Computed values

monoclinic MgAg$_{4}$In in C2/m by DFT-r2SCAN => perceptual lightness L* 86, redness (a*) 4, CIELAB b* -1, colour coordinate C* (CIELAB) 4
Ca8NiPd2 in Cm by DFT-r2SCAN => average atomic basin volume of calcium from Bader analysis 21.4 Å³, average atomic basin volume of nickel from Bader analysis 52.6 Å³, average atomic basin volume of palladium from Bader analysis 56.8 Å³
tetragonal Rh$_{2}$FeGe in I4/mmm by DFT-r2SCAN => bulk modulus B$_{0}$ 221 GPa
PrRu4P12 in Im-3 by LAK => orientation-averaged shear modulus G 106 GPa, effective isotropic Young modulus Y 260 GPa, ν (polycrystalline) 0.224, C$_{11}$ 289 GPa, C$_{12}$ 90.6 GPa, C$_{13}$ 90.6 GPa
AgNScZr2 in P4/mmm by DFT-r2SCAN => scandium 3d occupation number per atom 1.8, centre of gravity of the occupied Sc 3d states with respect to the Fermi energy -1.88 eV, zirconium 4d occupation number per atom 2.9, centre of gravity of the occupied Zr 4d states with respect to the Fermi energy -1.99 eV, silver 4d occupation number per atom 9.7, centre of gravity of the occupied Ag 4d states with respect to the Fermi energy -4.85 eV
ferroelectric LiTaO3 in R3c, W on Ta's site by DFT-HSE06 => PL FWHM (300 K, hole capture, initial charge 0) 0.76 eV
SnCdZnO3 in P-3m1 by SevenNet-l3i5 (machine-learned potential) => bulk modulus B$_{0}$ 128 GPa
cubic MoNi$_{4}$Rh in F$\bar{4}$3m by r2SCAN with spin–orbit coupling => spin magnetization μ₀M 0.28 T
tetragonal SrRu$_{2}$P$_{2}$ in I4/mmm by DFT-r2SCAN => one-dimensional rms displacement of Sr atoms at 298 K 0.096 angstrom, one-dimensional rms displacement of Ru atoms at 298 K 0.070 angstrom, one-dimensional rms displacement of P atoms at 298 K 0.076 angstrom
Hf2Nb3Ge4 in Pnma by DFT-r2SCAN => Hf 5d projected DOS at the Fermi level (states/eV per Hf atom) 0.46, Nb 4d projected DOS at the Fermi level (states/eV per Nb atom) 0.69, Ge 4s projected DOS at the Fermi level (states/eV per Ge atom) 0.008, Ge 4p projected DOS at the Fermi level (states/eV per Ge atom) 0.11
monoclinic LiTlMn$_{2}$Cl$_{6}$ in C2/c by r2SCAN+U+rVV10 => E$_{hull}$ 102 meV atom⁻¹, density 3.25 g/cm3, formation energy with SOC -1.524 eV per atom
tetragonal EuPd$_{2}$P$_{2}$ in I4/mmm, (101) face, top layer Pd, then P and, on the other side, top layer Eu, then Pd by DFT-r2SCAN => average surface energy 1.14 J/m^2, average tensile surface stress (τ$_{11}$ + τ$_{22}$)/2 1.1 N/m
Rb2Pb2O3 in I213 by r2SCAN with spin–orbit coupling => VB spin splitting 0.00 meV, spin splitting of the conduction band 33 meV, conduction-band spin-splitting constant α 0.56 eV Å
monoclinic RbCuTiTe$_{2}$Se in P2$_{1}$/m by r2SCAN+rVV10 => nearest-neighbour bond length d(Cu–Te) 2.58 angstrom, nearest-neighbour bond length d(Ti–Se) 2.58 angstrom, nearest-neighbour bond length d(Rb–Se) 3.38 angstrom
scheelite-type PbWO$_{4}$, on the r2SCAN structure by mTASK => computed VBM–CBM gap 4.4 eV; vs observed: band gap = 3.9 eV (scheelite)
rhombohedral Na$_{3}$VO$_{3}$S in R3c by DFT-r2SCAN => position of the strongest infrared absorption band 851 cm⁻¹, integrated IR intensity (strongest peak) 1567 km/mol, total IR intensity 3119 km/mol, highest polar longitudinal optical phonon frequency 914 cm⁻¹
cubic KYHfTiO$_{6}$ in F$\bar{4}$3m by DFT-PBEsol => computed VBM–CBM gap 2.3 eV
monoclinic C$_{14}$H$_{10}$N$_{2}$Se in C2/c by r2SCAN+rVV10 => atomic volume 10 Å³/atom
triclinic C$_{26}$H$_{28}$Cl$_{2}$CuN$_{4}$Se$_{4}$ in P$\bar{1}$ by r2SCAN+rVV10 => nearest-neighbour bond length d(H–C) 1.08 angstrom, nearest-neighbour bond length d(N–C) 1.32 angstrom, nearest-neighbour bond length d(C–Se) 1.92 angstrom, nearest-neighbour bond length d(N–Cu) 1.96 angstrom, nearest-neighbour bond length d(Cu–Cl) 2.30 angstrom
tetragonal Pd$_{4}$S in P$\bar{4}$2$_{1}$c by G₀W₀@r2SCAN => hot-electron lifetime at 2 eV (G0W0) 7.6 fs, inelastic mean free path (IMFP) of 2 eV electrons from G₀W₀ 3.4 nm, inelastic mean free path (IMFP) of 5 eV electrons from G₀W₀ 1.3 nm, quasihole lifetime at 2 eV from one-shot GW 2.3 fs, hot-hole inelastic mean free path λ$_{h}$ at 2 eV from one-shot GW 0.3 nm
Rb5LiSb2 in P63/mmc by r2SCAN+rVV10 => nearest-neighbour bond length d(Li–Sb) 2.61 angstrom, nearest-neighbour bond length d(Rb–Li) 3.63 angstrom, nearest-neighbour bond length d(Rb–Sb) 3.64 angstrom
Cu2MgSnTe4 in I-4 by DFT-r2SCAN => optical dielectric constant calculated with r2SCAN 13.50
triclinic C$_{5}$H$_{5}$N$_{3}$O in P$\bar{1}$, at 2 GPa by revPBE0 => computed smallest direct gap 4.503 eV
orthorhombic Ti$_{2}$Ta$_{3}$V$_{3}$ in Immm, at 10 GPa by DFT-r2SCAN => computed VBM–CBM gap 0.0 eV
scheelite-type CaMoO4 in I41/a by a hybrid's calculation of manganese's light (HSE06 ΔSCF on r2SCAN+U's structure, scaled to measurement) => emission energy E$_{em}$ of Mn²⁺ 2.272 eV
orthorhombic Mg$_{2}$CuIn$_{2}$ in Ibam by DFT-r2SCAN => nearest-neighbour bond length d(Mg–Cu) 2.71 angstrom, nearest-neighbour bond length d(Cu–In) 2.72 angstrom
tetragonal Zr$_{3}$TiNb$_{2}$Sb$_{2}$ in I4mm by DFT-r2SCAN => density 7.633 g/cm3, mean distance to the closest neighbouring atom 2.980 angstrom, unit-cell parameter a 5.130 angstrom, length of lattice vector c 12.41 angstrom, mean Ti–neighbor distance (10 nearest neighbors) 3.003 angstrom, mean Zr–neighbor distance (10 nearest neighbors) 3.025 angstrom
rhombohedral RbHoO$_{2}$(0001)/hexagonal MoSe$_{2}$(0001) by r2SCAN+rVV10 with HSE06 band edges (remark: 4f levels left out) => valence band offset E$_{v}$(RbHoO$_{2}$) − E$_{v}$(MoSe$_{2}$) 0.480 eV, conduction band offset E$_{c}$(RbHoO$_{2}$) − E$_{c}$(MoSe$_{2}$) 4.14 eV
Na2BaSi2O6 in P21, at 300 K by DFT-r2SCAN => median mean free path of heat carriers 6.4 nm, median speed of heat-carrying phonons 2.4 km/s, median relaxation time τ of the heat carriers 2.8 ps
monoclinic CdGaICl$_{4}$ in C2/m by r2SCAN+rVV10 => computed VBM–CBM gap 2.6 eV
monoclinic Cu$_{4}$GaAl in C2/m by DFT-r2SCAN => interband contribution to ε$_{2}$ at 0.5 eV 41, interband contribution to ε$_{2}$ at 0.75 eV 34, interband contribution to ε$_{2}$ at 1 eV 21, interband contribution to ε$_{2}$ at 1.25 eV 15, interband contribution to ε$_{2}$ at 1.5 eV 13, interband contribution to ε$_{2}$ at 2 eV 14
rock-salt SnSe in Fm$\bar{3}$m by DFT-PBEsol => Hill shear modulus 31.13 GPa, Young's modulus E in the Hill approximation 79.38 GPa, C$_{11}$ 148.5 GPa, C$_{12}$ 14.04 GPa, C$_{44}$ 17.51 GPa, ν$_{VRH}$ 0.275; vs observed: SnSe (Pnma): Young's modulus = 26.4 GPa (ultrasonic pulse echo), Poisson's ratio = 0.37 (ultrasonic pulse echo); SnSe (α, Pnma): shear modulus = 16 GPa